First-principles data

r2SCAN meta-GGA predicts that NiSiSe [Pca2_1] has a mass per unit volume of 5.97 g cm⁻³, a formation energy with respect to competing phases of 202 meV per atom and an E_coh of 4.27 eV atom⁻¹.
r2SCAN meta-GGA gives hafnium monohydride [R-3m] a mass per unit volume of 11.86 g cm⁻³, an E_coh of 4.74 eV atom⁻¹ and a density of states at the Fermi energy of 0.338 per eV per atom.
vdW-DF-cx predicts that Sc2In [P6_3/mmc] has an electronic DOS in a window of about ±0.2 eV centered on the Fermi energy of 1.376 states/eV per atom.
r2SCAN+rVV10 predicts that ordered AuI0.5Br0.5 [P-42_1m] has a mass per unit volume of 8.46 g cm⁻³, a formation energy with respect to competing phases of 7 meV per atom and an E_coh of 2.71 eV atom⁻¹.
r2SCAN+rVV10 predicts that RaZnSbP [P4/nmm] has a mass per unit volume of 6.76 g cm⁻³, a formation energy with respect to competing phases of 41 meV per atom, an E_coh of 3.18 eV atom⁻¹ and a density of states at the Fermi energy of 0.11 per eV per atom.
r2SCAN meta-GGA gives Os4B5 [P63/mmc] an atomic volume of 9.9 Å³/atom.
r2SCAN meta-GGA gives NbRe2 [P-3m1] an electronic DOS in a window of about ±0.2 eV centered on the Fermi energy of 0.746 states/eV per atom, a G_Hill of 141.1 GPa, a VRH Young's modulus of 367.5 GPa, an elastic stiffness constant C11 of 493.5 GPa, an elastic stiffness constant C12 of 214.6 GPa and an elastic stiffness constant C13 of 222.2 GPa.
r2SCAN+rVV10 gives YCuOSe [R-3m] a ΔH_f of -2.19 eV atom⁻¹.
r2SCAN+rVV10 predicts that Cs2Hg3Sn2S8 [P-1] has an electron density-of-states effective mass of 0.34 mₑ, a smallest principal value of the conduction-band effective mass tensor of 0.23 mₑ, a heaviest principal electron mass of 0.52 mₑ, an interband spacing to the next-higher band at the electron band edge of 0.71 eV, a hole DOS mass of 2.30 mₑ and a m_h* along the lightest direction of 0.72 mₑ.
DFT (PBE) gives Ta2WMo2 [C2/m] an electronic DOS in a window of about ±0.2 eV centered on the Fermi energy of 0.530 states/eV per atom.
r2SCAN+rVV10 gives TlAlSe2 [I4/mcm] an effective mass of electrons of 0.29 mₑ.
r2SCAN meta-GGA gives NaPbIrF6 [P312] a mass per unit volume of 6.35 g cm⁻³ and an E_coh of 4.04 eV atom⁻¹.
DFT (PBE) gives Fe2O2(CO3) [Amm2] a mass per unit volume of 2.74 g cm⁻³, a formation energy with respect to competing phases of 106 meV per atom and an E_coh of 5.36 eV atom⁻¹.
PBEsol+DMFT at 600 K, paramagnetic gives Rb9Cr2P4H5 [C2/m] (double counting: following, kelvin: 600) a theoretical paramagnetic-phase band gap from dynamical mean-field theory of 0.0 eV, a DMFT quasiparticle mass enhancement m*/m_b of 1.7, a DMFT electronic specific heat coefficient per formula unit of 47.8 mJ/(mol K²), a largest PM-state long-lived site magnetic moment along one axis calculated with DMFT of 0.8 μB and a maximum instantaneous local moment along a single axis (DMFT) of 2.06 μB.
HSE06@PBE predicts that InAl2N3 [I-4m2] ((001) biaxial strain, ε = -4.5%) has a theoretical E_g of 2.95 eV.
r2SCAN meta-GGA predicts that Lu2Mn3Si5 [P4/mnc] has a mass per unit volume of 7.33 g cm⁻³, a formation energy with respect to competing phases of -18 meV per atom, an E_coh of 4.73 eV atom⁻¹ and a density of states at the Fermi energy of 0.44 per eV per atom.
VASP (HSE06 on PBE+U geometries) gives the Ca point defect in the AlN host a defect level (VBM = 0) of 1.243 eV, a hole-capture barrier energy of 0.254 eV and a deep-level transient spectroscopy (DLTS) peak temperature of 605 K.
r2SCAN+rVV10 predicts that Rb2Te2 [Immm] has a magnetization M of 0.00 μB/atom.
r2SCAN+U predicts that He2CoFeF6 [P4/mmm] has an atomic volume of 11.3 Å³/atom.
r2SCAN meta-GGA predicts that PdSiSe [Pca2_1] has a magnetization M of 0.00 μB/atom.
r2SCAN meta-GGA predicts that Mg2TaN3 [C2/m] has a low-frequency dielectric constant of 57.8.
PW91 predicts that hafnium nitride [P6_3/mmc] (uniaxial strain ∥ [0001]: +2.4%) has a theoretical E_g of 0.00 eV. Experimentally, unstrained HfN (Fm-3m) has a band gap of 0 eV (a metal, no gap).
r2SCAN meta-GGA gives ordered Zr0.5Ti0.5N [P-6m2] an electronic DOS in a window of about ±0.2 eV centered on the Fermi energy of 0.273 states/eV per atom, an average band velocity magnitude at E_F of 5.251 10⁵ m/s, a Drude ħω_p (rms average over x, y and z) of 4.390 eV, an ω_p (basal plane) of 3.424 eV, a ħω_p,c of 5.864 eV and a direction-averaged ρλ of 14.37 10⁻¹⁶ Ω m².
r2SCAN meta-GGA gives LiThPd2As2 [P6_3/mmc] a ΔH_f of -0.98 eV atom⁻¹.
r2SCAN+rVV10 predicts that YSc(OH)6 [R-3] has a ΔH_f of -2.11 eV atom⁻¹.
r2SCAN+rVV10 gives LiYAg2P2 [P-3m1] an effective mass of electrons of 0.23 mₑ.
r2SCAN meta-GGA gives TiTaSi2 [P4/mmm] an atomic volume of 14.9 Å³/atom.
r2SCAN meta-GGA gives TlRuF6 [R-3] a magnetization M of 0.00 μB/atom.
r2SCAN meta-GGA predicts that ScCuGe [P-6m2] has an atomic volume of 16.3 Å³/atom.
MACE-MPA-0 (machine-learned potential) gives ZrTi2NbN4 [P4mm] an atomic volume of 10.7 Å³/atom.
DFT (PBE) predicts that YReB4 [Cmmm] has a magnetization M of 0.00 μB/atom.
r2SCAN+rVV10 gives YRh3B2 [P6/mmm] an atomic volume of 13.0 Å³/atom.